Calculated properties

| Crystal | Space group | Case | experiment | Theory | Result |
|---|---|---|---|---|---|
| Zr4O5N2 | I4cm | at 600 K | - | r²SCAN | lattice thermal conductivity 3.8 W/(m K); isotopically pure lattice thermal conductivity 3.8 W/(m K); lattice thermal conductivity in 100 nm grains 3.0 W/(m K); lattice thermal diffusivity 1.2 mm²/s; isochoric heat capacity 3.20 MJ/(m³ K); heat capacity weighted anharmonic linewidth percent of frequency 5.8 |
| CaCoSi$_2$O$_6$ | C2/c | at 300 K | - | r2SCAN+U | lattice thermal conductivity (a) 6.1 W/(m K); lattice thermal conductivity (b) 5.3 W/(m K); lattice thermal conductivity (c) 9.2 W/(m K) |
| copper bismuth oxide (Bi$_2$CuO$_4$) | I4cm | at 300 K | - | r²SCAN | lattice thermal conductivity (a) 5.3 W/(m K); lattice thermal conductivity (b) 5.3 W/(m K); lattice thermal conductivity (c) 6.4 W/(m K) |
| La$_2$MgSiO$_6$ | R$\bar{3}$ | at 300 K | - | r²SCAN | lattice thermal conductivity 5.4 W/(m K); isotopically pure lattice thermal conductivity 5.4 W/(m K); lattice thermal conductivity in 100 nm grains 4.6 W/(m K); lattice thermal diffusivity 1.9 mm²/s; isochoric heat capacity 2.79 MJ/(m³ K); heat capacity weighted anharmonic linewidth percent of frequency 2.2 |
| rubidium sodium phosphide (Rb$_2$NaP) | P6$_3$/mmc | at 300 K | - | r2SCAN+rVV10 | lattice thermal conductivity (a) 1.0 W/(m K); lattice thermal conductivity (b) 1.0 W/(m K); lattice thermal conductivity (c) 1.0 W/(m K) |
| Ag2Mg3F8 | C2/m | at 300 K | - | r²SCAN | lattice thermal conductivity (a) 1.5 W/(m K); lattice thermal conductivity (b) 1.9 W/(m K); lattice thermal conductivity (c) 2.7 W/(m K) |
| BaAu$_2$GeS$_4$ | C222$_1$ | at 300 K | - | r²SCAN | lattice thermal conductivity 1.0 W/(m K); isotopically pure lattice thermal conductivity 1.0 W/(m K); lattice thermal conductivity in 100 nm grains 0.77 W/(m K); lattice thermal diffusivity 0.65 mm²/s; isochoric heat capacity 1.53 MJ/(m³ K); heat capacity weighted anharmonic linewidth percent of frequency 3.0 |
| HfZrO4 | Cmmm | at 600 K | - | r²SCAN | lattice thermal conductivity 9.1 W/(m K); isotopically pure lattice thermal conductivity 9.1 W/(m K); lattice thermal conductivity in 100 nm grains 6.7 W/(m K); lattice thermal diffusivity 3.0 mm²/s; isochoric heat capacity 3.03 MJ/(m³ K); heat capacity weighted anharmonic linewidth percent of frequency 4.1 |
| lutetium yttrium oxide (Lu$_7$YO$_{12}$) | I2$_1$2$_1$2$_1$ | at 300 K | - | r²SCAN | lattice thermal conductivity (a) 12 W/(m K); lattice thermal conductivity (b) 12 W/(m K); lattice thermal conductivity (c) 12 W/(m K) |
| BaInIO$_6$ | P312 | at 600 K | - | r²SCAN | lattice thermal conductivity 2.1 W/(m K); isotopically pure lattice thermal conductivity 2.1 W/(m K); lattice thermal conductivity in 100 nm grains 1.8 W/(m K); lattice thermal diffusivity 0.87 mm²/s; isochoric heat capacity 2.37 MJ/(m³ K); heat capacity weighted anharmonic linewidth percent of frequency 3.4 |
| scandium aluminum oxide (Sc$_3$AlO$_6$) | R$\bar{3}$ | at 600 K | - | r²SCAN | lattice thermal conductivity (a) 8.5 W/(m K); lattice thermal conductivity (b) 8.5 W/(m K); lattice thermal conductivity (c) 7.4 W/(m K) |
| SrAs$_2$O$_6$ | P$\bar{3}$1m | at 300 K | - | r²SCAN | lattice thermal conductivity (a) 16 W/(m K); lattice thermal conductivity (b) 16 W/(m K); lattice thermal conductivity (c) 6.8 W/(m K) |
| ScSeS | P$\bar{1}$ | at 600 K | - | r²SCAN | lattice thermal conductivity 1.4 W/(m K); isotopically pure lattice thermal conductivity 1.4 W/(m K); lattice thermal conductivity in 100 nm grains 1.3 W/(m K); lattice thermal diffusivity 0.75 mm²/s; isochoric heat capacity 1.89 MJ/(m³ K); heat capacity weighted anharmonic linewidth percent of frequency 6.0 |
| zinc tin selenide (Zn$_2$SnSe$_4$) | I$\bar{4}$2m | at 300 K | - | r2SCAN+rVV10 | lattice thermal conductivity 5.6 W/(m K); isotopically pure lattice thermal conductivity 5.8 W/(m K); lattice thermal conductivity in 100 nm grains 3.1 W/(m K); lattice thermal diffusivity 3.6 mm²/s; isochoric heat capacity 1.56 MJ/(m³ K); heat capacity weighted anharmonic linewidth percent of frequency 0.89 |
| MgMnO(PO$_4$) | Cc | at 300 K | - | r2SCAN+U | lattice thermal conductivity (a) 3.9 W/(m K); lattice thermal conductivity (b) 4.1 W/(m K); lattice thermal conductivity (c) 4.3 W/(m K) |
| KPrSiSe$_4$ | P2$_1$ | at 600 K | - | r2SCAN+rVV10 | lattice thermal conductivity (a) 0.52 W/(m K); lattice thermal conductivity (b) 0.49 W/(m K); lattice thermal conductivity (c) 0.31 W/(m K) |
| yttrium(III) telluride (Y$_2$Te$_3$) | Fddd | at 300 K | - | r2SCAN+rVV10 | lattice thermal conductivity 2.9 W/(m K); isotopically pure lattice thermal conductivity 2.9 W/(m K); lattice thermal conductivity in 100 nm grains 1.6 W/(m K); lattice thermal diffusivity 2.5 mm²/s; isochoric heat capacity 1.16 MJ/(m³ K); heat capacity weighted anharmonic linewidth percent of frequency 0.98 |
| kesterite CZTSe | - | at 300 K | thermal conductivity = 3.3 W/(m K) (300 K), thermal conductivity = 3.75 W/(m K) (at slightly above 300 K, on a pressed powder) | r²SCAN | lattice thermal conductivity (a) 7.1 W/(m K); lattice thermal conductivity (b) 7.1 W/(m K); lattice thermal conductivity (c) 7.4 W/(m K) |
| Ag$_3$VSeS$_3$ | R3m | at 300 K | - | r2SCAN+rVV10 | lattice thermal conductivity (a) 1.2 W/(m K); lattice thermal conductivity (b) 1.2 W/(m K); lattice thermal conductivity (c) 1.2 W/(m K) |
| SiTe2 | P21/c | at 600 K | - | r2SCAN+rVV10 | lattice thermal conductivity (a) 0.33 W/(m K); lattice thermal conductivity (b) 0.80 W/(m K); lattice thermal conductivity (c) 0.99 W/(m K) |
| calcium gallium aluminum oxide (Ca$_2$GaAlO$_5$) | Ima2 | at 600 K | - | r²SCAN | lattice thermal conductivity 3.2 W/(m K); isotopically pure lattice thermal conductivity 3.2 W/(m K); lattice thermal conductivity in 100 nm grains 2.7 W/(m K); lattice thermal diffusivity 0.95 mm²/s; isochoric heat capacity 3.32 MJ/(m³ K); heat capacity weighted anharmonic linewidth percent of frequency 6.6 |
| zinc telluride (ZnTe) | F$\bar{4}$3m | at 300 K | thermal conductivity = 18 W/(m K) (300 K) | r2SCAN+rVV10 | lattice thermal conductivity 21 W/(m K); isotopically pure lattice thermal conductivity 22 W/(m K); lattice thermal conductivity in 100 nm grains 6.9 W/(m K); lattice thermal diffusivity 14 mm²/s; isochoric heat capacity 1.42 MJ/(m³ K); heat capacity weighted anharmonic linewidth percent of frequency 1.1 |
| PuF5 | I4/m | at 300 K | - | r2SCAN+rVV10 | lattice thermal conductivity (c) 3.2 W/(m K) |
| NbO2F | Cc | at 300 K | - | r²SCAN | lattice thermal conductivity (a) 3.0 W/(m K); lattice thermal conductivity (b) 3.1 W/(m K); lattice thermal conductivity (c) 3.8 W/(m K) |